Computed values

compound	symmetry	functional	volume [Å3/atom]	observed
zinc-blende cadmium sulfide	F4̄3m	r²SCAN-L	25.6	volume 24.81 Å³/atom (diffraction)
ordered GaSe₀.₅S₀.₅	P3m1	DFT (LDA)	21.9	-